GGA-PBE predicts that Hf2Au (I4/mmm) has a cell volume per atom of 20.6 Å3/atom. In experiments on it, the volume is 20.19 Å³/atom (diffraction).
DFT-LDA predicts that alpha-KHF2 (I4/mcm) has a cell volume per atom of 11.9 Å3/atom. When it is measured, the volume is 13.68 Å³/atom (diffraction).
r²SCAN predicts that BeB2N2 (P3m1) has an E_f of -0.66 eV atom⁻¹.
r²SCAN predicts that CrMnSn4 (P4/nbm) has a modulus of rigidity (G) of 36 GPa and a modulus of elasticity of 89 GPa.
HSE predicts that NiVCl6 (P312) has an electronic band gap at the HSE06 level of 2.25 eV.
r2SCAN+D3(BJ) gives In2GaPAs2 (I-4m2) a hole eff. mass (directional harmonic avg.) of 0.103 mₑ.
revPBE gives cubic ZnIn2S4 (Fd-3m) a cell volume per atom of 22.6 Å3/atom. In experiments on it, the volume is 21.21 Å³/atom (diffraction).
HSE gives Tl2GeF6 (Fm-3m) a calculated minimum vertical gap between the valence and conduction bands of 5.93 eV.
PBEsol, quasi-harmonic to first order gives Zr5AlSn3 (P63/mcm) a mean linear thermal expansivity at room temperature calculated with the PBEsol functional of 8.8 ×10⁻⁶ K⁻¹, a linear thermal expansivity α averaged from 300 K to 1000 K using the PBEsol functional of 9.2 ×10⁻⁶ K⁻¹, a PBEsol Grüneisen parameter γ at room temperature of 1.58 and a PBEsol thermal pressure coefficient at room temperature of 3.01 MPa/K.
r²SCAN predicts that Ra3Ho4O9 (R-3c) (no spin) (remark: 4f levels left out) has a calculated bandgap of 3.99 eV.
r²SCAN gives ScZrSi4 (Amm2) a flat-surface solar absorptance of 44 %, a localized surface plasmon resonance quality factor −ε1/ε2 at 633 nm of 0.00, an optical reflectance for 633 nm light of 55 %, a T_vis (daylight, 10 nm thick film) of 19 %, an absolute reflectance anisotropy between polarizations at 633 nm of 2 points and an imaginary part of the interband dielectric function averaged over 800–2500 nm of 29.1.
r2SCAN+rVV10 gives Ca3GaAs3 (Cmce) a ρ of 3.96 g cm⁻³, an energy relative to competing phases of 19 meV per atom and an E_coh of 3.89 eV atom⁻¹. When Ca3GaAs3 (orthorhombic, Pnma) is measured, the density is 4.02 g/cm³ (calculated from X-ray cell).
r2SCAN+rVV10 predicts that Tl2Cu2SnSe4 (Fmm2) has a ρ of 7.39 g cm⁻³, an energy relative to competing phases of 22 meV per atom and an E_coh of 3.40 eV atom⁻¹.
GGA-PBEsol gives ordered Al0.5In0.5P (P-4m2) an average κL at room temperature of 33.37 W m-1 K-1, a lattice thermal conductivity κ⊥ (normal to c) at room temperature of 36.79 W m-1 K-1, a phonon thermal conductivity along the c-axis at room temperature of 26.52 W m-1 K-1 and a lattice thermal conductivity (κxx + κyy + κzz)/3 at room temperature with one isotope per element of 33.45 W m-1 K-1.
r²SCAN predicts that FeV2Se4 (Cmmm) has a magnetization M of 0.00 Bohr magnetons per atom.
r2SCAN+rVV10 gives BiOAt (Pnma) an electron density-of-states effective mass of 0.69 mₑ, an electron effective mass in the lightest direction of 0.28 mₑ, a heaviest principal electron mass of 0.59 mₑ, an energy separation to the next conduction band at the CBM of 0.02 eV, a hole DOS mass of 1.28 mₑ and a hole effective mass in the lightest direction of 0.24 mₑ.
PBEsol, quasi-harmonic to first order gives SmPaP2 (R-3m) a mean linear thermal expansivity at room temperature calculated with the PBEsol functional of 7.2 ×10⁻⁶ K⁻¹, a linear thermal expansivity α averaged from 300 K to 1000 K using the PBEsol functional of 8.0 ×10⁻⁶ K⁻¹, a PBEsol Grüneisen parameter γ at room temperature of 1.37 and a PBEsol thermal pressure coefficient at room temperature of 2.39 MPa/K.
GLLB-SC predicts that CdPbF4 (P4/mmm) has a conduction-band effective mass of 0.54 mₑ.
GGA-PBEsol predicts that Au4HgTl2 (R-3m) has an E_f of 0.02 eV atom⁻¹.
GGA-PBE predicts that SrMg2N2 (P-3m1) has a ρ of 3.72 g cm⁻³, an energy relative to competing phases of -17 meV per atom and an E_coh of 3.72 eV atom⁻¹.
DD-r2SCANH predicts that layered perovskite Nd2Ti2O7 (remark: 4f levels left out) has a smallest vertical gap relative to the band gap Eg, both from DD-r2SCANH of 0.00 eV.
GGA-PBEsol gives NbCu2Ir (P4/mmm) an incompressibility of 217 GPa.
HSE predicts that SiI2 (P-3m1) has a calculated bandgap of 2.16 eV.
AMSET (r2SCAN's bands fitted to HSE06's, with spin-orbit coupling) gives Rb2Pd3S4 (Fddd) a Seebeck coefficient calculated with AMSET at room temperature and a hole concentration of 10¹⁹ cm⁻³ of 491 μV K⁻¹, a σ (p = 10¹⁹ cm⁻³, 300 K, AMSET) of 7 S/cm, an AMSET-calculated mobility at room temperature for a hole concentration of 10¹⁹ cm⁻³ of 4 cm² V⁻¹ s⁻¹ and a relative contribution of polar optical phonons to hole scattering in the pure crystal at room temperature of 99 %.